DFT results

With r2SCAN meta-GGA, we obtain for B2 RuAl in No. 221 a Debye temperature from elastic constants of 538.6 K.

With r2SCAN+rVV10, we obtain for KPt₂Se₃ in No. 166 (remark: without LO-TO splitting) a maximum zone-center phonon frequency (no LO-TO splitting) of 228 1/cm.

Calculations on CuBeSi in No. 216 with r2SCAN meta-GGA yield a 300 K resistivity of 8-nm-wide square nanowires calculated with the r²SCAN functional of 16.4 μΩ·cm.

Calculations on Tm₂SiI₂ in No. 166 with optB86b-vdW yield a formation enthalpy of -1.14 eV/atom.

With DFT (PBEsol), we obtain for Cs₄C₂₉ in No. 10 (wavelength: 633, thickness: 10) an a* (CIE 1976 L*a*b*) of 18, a colour coordinate b* of -7, a CIELAB chroma of 20, a solar absorption efficiency of a flat surface of 64 %, a visible light transmittance of a film 10 nm thick of 88 % and a spectral bandwidth of optical hyperbolicity of 0.90 eV.

With r2SCAN+rVV10, we obtain for rock salt SrTe a formation enthalpy of -2.04 eV/atom.

Calculations on Tl₂C₂O₄ in No. 14 with r2SCAN+rVV10 yield a cell volume per atom of 15.2 Å³/atom. In the lab, it shows a volume of 15.88 Å³/atom (296 K, diffraction).

With DFT (PBE), we obtain for WTeMo₂O₁₂ in No. 75 (remark: doubtful: it includes the strain energy of another functional's geometry) a formation energy referenced to the P4cc phases of WMoO₆ and TeMoO₆ of 3.938 meV/atom.

Calculations on Mg₃SbAs in No. 12 with DFT-LDA yield a conduction-band effective mass of 0.24 m_e.

Calculations on H3BO3 in R-3 with r2SCAN+rVV10 yield a magnetic moment of 0.00 μB per atom.

Calculations on Cs₃PtGe₄ in No. 59 with r2SCAN+rVV10 yield a cell volume per atom of 34.6 Å³/atom.

With DFT (PBEsol), we obtain for NaSr₂N in No. 164 a calculated density of 2.86 g/cm^3 and a D(EF) of 0.38 per eV per atom.